Calculated properties

Q: What does AM05 give for Cu2TeS in Cmc21?
A: The atomic volume is 19.8 Å3/atom.

Q: What does r2SCAN+rVV10 give for the calcium platinum chloride CaPtCl6 in C2/c?
A: The atomic volume is 23.9 Å3/atom.

Task: estimate the PBEsol result for Ag2Al2Se3S in Cm (P = 2 GPa).
Answer: atomic volume 19.5 Å3/atom

Q: What does r2SCAN give for the barium magnesium telluride BaMgTe2 in Cm?
A: The atomic volume is 34.2 Å3/atom.

Q: What does r2SCAN give for the barium zirconium nitride BaZrN2 in R-3m?
A: The atomic volume is 15.9 Å3/atom.

Q: What does r2SCAN+rVV10 give for the mercury cadmium sulfide Hg3CdS4 in Pmn21?
A: The atomic volume is 25.5 Å3/atom.

Task: estimate the r2SCAN result for the lead lutetium gold sulfide PbLuAuS3 in Cmcm.
Answer: atomic volume 24.5 Å3/atom

Task: estimate the MACE-MPA-0 (machine-learned potential) result for intermetallic PdNiAgIn2 in P3m1 (P = 4 GPa).
Answer: atomic volume 18.0 Å3/atom

Task: estimate the r2SCAN result for LuPrO3 perovskite.
Answer: atomic volume 14.4 Å3/atom

Task: estimate the r2SCAN+rVV10 result for BOS in P1.
Answer: atomic volume 14.7 Å3/atom

Task: estimate the r2SCAN result for intermetallic Zr6W in R-3.
Answer: atomic volume 22.0 Å3/atom

Task: estimate the r2SCAN result for Cd3STe2 in Imm2 (-3% equibiaxial strain in (001)).
Answer: atomic volume 31.0 Å3/atom

Q: What does HSEsol give for In2Se in P21/m?
A: The atomic volume is 25.7 Å3/atom.

Q: What does r2SCAN give for the barium titanium nitride BaTi3N4 in P4/nmm?
A: The atomic volume is 13.0 Å3/atom.

Q: What does r2SCAN give for intermetallic Pt2AgAu in P2/m (+2% equibiaxial strain in (001))?
A: The atomic volume is 16.5 Å3/atom.

Task: estimate the r2SCAN result for Na2HPO4 in P21.
Answer: atomic volume 11.3 Å3/atom

Q: What does r2SCAN+rVV10 give for CaGe4Se5 in P1?
A: The atomic volume is 23.9 Å3/atom.

Q: What does HSE06 give for BeZn2Se3 in P3m1?
A: The atomic volume is 21.1 Å3/atom.

Task: estimate the r2SCAN+rVV10 result for LiIO3 in P63.
Answer: atomic volume 12.9 Å3/atom
In the lab, it shows a volume of 13.44 Å³/atom (diffraction).

Q: What does PBEsol give for the zinc aluminum sulfide ZnAl2S4 in P-42m?
A: The atomic volume is 20.1 Å3/atom.
Experiment gives ZnAl2S4 (Fd-3m) a volume of 17.88 Å³/atom (diffraction).

Q: What does HSE06 give for chalcopyrite ZnSiN2 (+3% equibiaxial strain in (110))?
A: The atomic volume is 10.7 Å3/atom.

Q: What does r2SCAN+D3(BJ) give for PtI2Br2 in P2/m?
A: The atomic volume is 30.2 Å3/atom.

Task: estimate the r2SCAN result for Ru2RhGa3 in Cmmm.
Answer: atomic volume 13.5 Å3/atom

Q: What does MACE-MPA-0 (machine-learned potential) give for VCo2GeSi2 in P4/mmm?
A: The atomic volume is 11.6 Å3/atom.

Task: estimate the PBEsol result for Hf2Mn3Fe in R-3m.
Answer: atomic volume 13.5 Å3/atom

Q: What does HSE06 give for Cd2I3Cl3 in C2?
A: The atomic volume is 48.3 Å3/atom.

Task: estimate the optB88-vdW result for Si4CGe3 in P3m1.
Answer: atomic volume 19.1 Å3/atom

Task: estimate the MS-B86bl result for SrZrO3 in R3c.
Answer: atomic volume 14.3 Å3/atom
Experiment gives SrZrO3 (Pnma) a volume of 13.79 Å³/atom (diffraction).

Q: What does r2SCAN give for Y3Ge2Si2 in C2/m?
A: The atomic volume is 21.2 Å3/atom.

Q: What does mBEEF give for D022 Al3Nb in I4/mmm?
A: The atomic volume is 15.6 Å3/atom.

Task: estimate the r2SCAN result for CdZn3S4 in I-42m.
Answer: atomic volume 20.9 Å3/atom

Task: estimate the PBEsol result for the tantalum nickel boride TaNiB in Cmcm (P = 2 GPa).
Answer: atomic volume 10.8 Å3/atom